| Compound | Symmetry | Case | Method | Cell volume per atom [Å³/atom] | observed |
|---|---|---|---|---|---|
| BaZnGeSi<sub>2</sub> | I-4m2 | - | DFT-r2SCAN | 21.3 | - |
| beta-gallium selenide | P6<sub>3</sub>/mmc | [1-100] axis strained uniaxially by -0.75% | HSE06+D3 | 25.0 | unstrained GaSe (P63/mmc): volume 24.24 Å³/atom (diffraction) |
| CoRhNi6Cu6 | Pm | - | PET-OMat-S (machine-learned potential) | 11.5 | - |
| B<sub>4</sub>PNSb<sub>2</sub> | R3m | - | DFT-r2SCAN | 13.6 | - |
| Sc<sub>3</sub>Se<sub>3</sub>S | Cm | - | r2SCAN+rVV10 | 21.8 | - |
| MgZn<sub>3</sub>O<sub>4</sub> | P3m1 | [0001] axis strained uniaxially by +0.75% | DFT-r2SCAN | 11.9 | - |
| EuC<sub>10</sub> | Im-3 | - | DFT-r2SCAN | 9.9 | volume 10.00 Å³/atom (diffraction) |
| Cd5Zn | P-6m2 | - | optB86b-vdW | 20.7 | - |
| K<sub>2</sub>CaZr(C<sub>2</sub>O<sub>4</sub>)<sub>4</sub>·8H<sub>2</sub>O | I-4 | - | r2SCAN+rVV10 | 10.6 | - |
| Mg<sub>30</sub>MnNbO<sub>32</sub> | P4/mmm | - | r2SCAN+U | 9.5 | - |
| Th<sub>2</sub>MgRuTl | P2<sub>1</sub>/m | - | DFT-r2SCAN | 26.5 | - |
| KAlO<sub>2</sub> (potassium aluminate) | P6<sub>3</sub>/mmc | - | DFT-PBEsol | 11.1 | KAlO2 (Pbca): volume 14.35 Å³/atom (300 K, diffraction) |
| Mg3VO4 | P63/mmc | - | DFT-r2SCAN | 9.4 | - |
| VFe<sub>6</sub>Co | I4/mmm | - | DFT-r2SCAN | 11.8 | - |
| Ta8Al | R-3 | - | r2SCAN+D4 | 17.8 | - |
| FeNi<sub>6</sub> | R-3 | - | DFT-r2SCAN | 10.7 | - |
| CaSrTi<sub>2</sub>O<sub>6</sub> | I-42m | P = 4 GPa | DFT-PBEsol | 11.2 | - |
| LaPd<sub>6</sub>Sn | P4/mmm | - | DFT-r2SCAN | 17.3 | - |
| GaS<sub>0.364</sub>Te<sub>0.636</sub> | P6<sub>3</sub>/mmc | disordered solid solution | r2SCAN+rVV10 | 27.5 | - |
| BeB<sub>2</sub> (beryllium diboride) | Cmcm | - | DFT-r2SCAN | 7.7 | - |
| Ag3Cd3In | I4mm | - | DFT-r2SCAN | 19.6 | - |
| CsZn2CrBr8 | R-3 | - | r2SCAN+U+rVV10 | 29.1 | - |
| RbAgS | Cmcm | - | r2SCAN+rVV10 | 28.4 | - |
| Li<sub>3</sub>HTeO<sub>5</sub> | P-1 | - | DFT-r2SCAN | 9.3 | - |